DFT results

At the DFT (PBEsol) level, anti-Ruddlesden–Popper Ca4Bi2O (uniaxial [100] strain of +1.5%) shows a cell volume per atom of 26.0 A^3/atom.

According to r2SCAN meta-GGA, tetragonal La2ScPt7P3 (space group #119) has a cell volume per atom of 17.9 A^3/atom.

According to r2SCAN meta-GGA, monoclinic Ca2Au2Ga (space group #12) has a cell volume per atom of 23.3 A^3/atom.

At the HSE06+D3(BJ) level, orthorhombic RuOCl2 (space group #71) (under 4 GPa pressure) shows a cell volume per atom of 16.4 A^3/atom.

At the r2SCAN+rVV10 level, trigonal Sc3TeCl7 (space group #156) shows a cell volume per atom of 27.6 A^3/atom.

According to r2SCAN+rVV10, trigonal Cs3Cu2CdCl9 (space group #164) has a cell volume per atom of 25.1 A^3/atom.

According to DFT (PBEsol), trigonal AgAuNiSn (space group #156) (under 5 GPa pressure) has a cell volume per atom of 16.3 A^3/atom.

At the r2SCAN+U level, rhombohedral SrNi4O8 (space group #166) shows a cell volume per atom of 12.8 A^3/atom.

According to DFT (PBEsol), Li2HgPbO4 (space group I-42m) has a cell volume per atom of 13.1 A^3/atom.

At the r2SCAN meta-GGA level, Li5BrCl4 (space group C2/m) shows a cell volume per atom of 17.5 A^3/atom.

At the r2SCAN meta-GGA level, monoclinic BaLa2BeS5 (space group #14) shows a cell volume per atom of 23.3 A^3/atom.

At the r2SCAN+rVV10 level, rhombohedral Sb2Se3 shows a cell volume per atom of 27.2 A^3/atom. Experiment gives Sb2Se3 (Pnma) a volume of 27.09 Å³/atom (diffraction).